Computed values

Cd3S4Sn in No. 121
functional: DD-RSH-CAM
computed E_gap: 2.23 eV

L-LiO8Ta3
functional: r2SCAN
highest principal lattice thermal conductivity (LTC) at 300 K from an r2SCAN phonon BTE calculation: 3.97 W/(m·K)

LiS2Sb in No. 148
functional: r²SCAN shifted to the HSE06 gap
computed offset of the absorption onset above the band gap: 0.42 eV
photon energy hν at the 10 per micron onset of direct absorption: 2.79 eV
linear absorption coefficient (direct transitions, 589 nm): 0.00 per μm
photovoltaic efficiency limit of a 0.5 μm film from direct optical transitions: 11.9 %

amorphous Si0.52Al0.3B0.1Ba0.08O1.72
functional: r²SCAN+rVV10
remark: a learned potential made the glass; this method failed its lab check; its conductivities tend to be low
Allen-Feldman thermal conductivity at 100 K: 0.409 W/(m·K)
Allen-Feldman thermal conductivity at 150 K: 0.573 W/(m·K)
Allen-Feldman thermal conductivity at 200 K: 0.690 W/(m·K)
Allen-Feldman thermal conductivity at 250 K: 0.775 W/(m·K)
Allen-Feldman thermal conductivity at 400 K: 0.923 W/(m·K)
Allen-Feldman thermal conductivity at 500 K: 0.976 W/(m·K)

In2ScZr in No. 47
functional: r2SCAN
Sc-3d N(E_F) per eV per Sc atom: 0.70
Zr-4d N(E_F) per eV per Zr atom: 0.84
In-5s N(E_F) per eV per In atom: 0.023
In-5p N(E_F) per eV per In atom: 0.17

NiRh9V2 in No. 123
functional: r2SCAN
density of states at the Fermi level: 0.89 per eV per atom

NiSb in contact with ZnO(000-1)
functional: r2SCAN
interface energy: 1.14 J m⁻²

Ag8AtCdIn7S7Te8 in No. 1
functional: HSEsol
cell volume per atom: 28.9 Å^3/atom

Co2CrGe in No. 225, -4.5% (110) biaxial strain
functional: LDA
cell volume per atom: 10.5 Å^3/atom

CaPPt in No. 194
functional: r2SCAN
ΔE_f: -1.26 eV atom⁻¹

Cs2O6RbRh in No. 225
functional: r2SCAN
crystal density: 4.770 g/cc
unit-cell parameter a: 9.150 angstrom

InScSe2 in No. 160, Sc_In center, under the most favorable growth conditions for the defect
functional: r²SCAN+rVV10 with HSE06 band edges
remark: further charges may be stable
charge-state +2 formation energy (E_F at the VB maximum): 2.21 eV
charge-state +1 formation energy (E_F at the VB maximum): 2.09 eV
charge-state 0 formation energy (E_F at the VB maximum): 2.18 eV

BeSiBN3 in C222
functional: r2SCAN
shear modulus G: 237 GPa
elastic modulus: 558 GPa

HfNi2O6Sn in No. 146
functional: HSE06
computed E_gap: 4.54 eV

InO6TaV in No. 15
functional: r²SCAN+U
shear modulus G: 81.7 GPa
elastic modulus: 213 GPa
Poisson's ratio ν: 0.30
crystal density: 7.11 g/cc
bulk modulus: 175 GPa
Ranganathan–Ostoja-Starzewski anisotropy index: 0.35

SD-Li2NO2P
functional: r2SCAN
upper limit of the phonon spectrum: 1188 1/cm
zone-center wavenumber ν_LO of the highest longitudinal mode: 1188 1/cm
average phonon frequency: 524 1/cm
Debye temperature θ_D from the average phonon frequency: 1005 K
maximum phonon gap width Δω_max: 59 1/cm
zero-point energy: 97.4 meV/atom

monoclinic gallium sesquisulfide
functional: rev-vdW-DF2
remark: without LO-TO splitting
highest phonon wavenumber at q = 0 (without LO–TO splitting): 382 1/cm
expt.: highest zone-centre phonon = 407 cm⁻¹ (powder, Raman scattering)

MnHf(AsO4)2 in I-4m2
functional: r²SCAN+U
absolute local spin moment on Mn including SOC: 4.30 Bohr magnetons

S6Sr2UV in No. 2
functional: r2SCAN
magnetic moment per atom: 0.30 μB per atom

Be2Zn3S5 in R3m, +2.4% uniaxial strain along [0001]
functional: r2SCAN
ΔE vs. the undeformed cell: 4.830 meV/atom
stress along the uniaxial loading direction (positive for tension): 3.703 GPa

(100) GaPt5Ti surface in No. 123, terminated by TiPt2 over Pt3Ga
functional: r2SCAN
WF: 4.97 eV

GeB4O7 in Pmn21
functional: r2SCAN
α_e: 2.46
conduction-band polaron binding energy: 213 meV
m*_pol (electron): 1.5 m0
hole–LO-phonon Fröhlich coupling α_h: 3.64
polaronic binding energy of a hole: 321 meV
hole effective mass including the polaron correction: 4.3 m0

As2CaP in No. 2
functional: r2SCAN
shear modulus G: 30 GPa
elastic modulus: 74 GPa

CoCuRu, (10-10)-cut slab, approximately 9 Å thick
functional: r2SCAN
magnetic moment per atom: 0.90 μB per atom